Simulation summary

Compound	Symmetry	Functional	Spin contribution to the Ni magnetic moment [μ_B]	measured
pyrite-type nickel diselenide	Pa-3	r2SCAN+D3	1.18	-
tetragonal trinickel phosphide	-	PBEsol	0.00	-
L12 trinickel aluminide	-	rVV10	0.28	ordered moment 0.075 μB (cubic Cu3Au type (L1_2), for Ni, magnetisation)
polydymite (trinickel tetrasulfide)	-	PBE0	1.43	-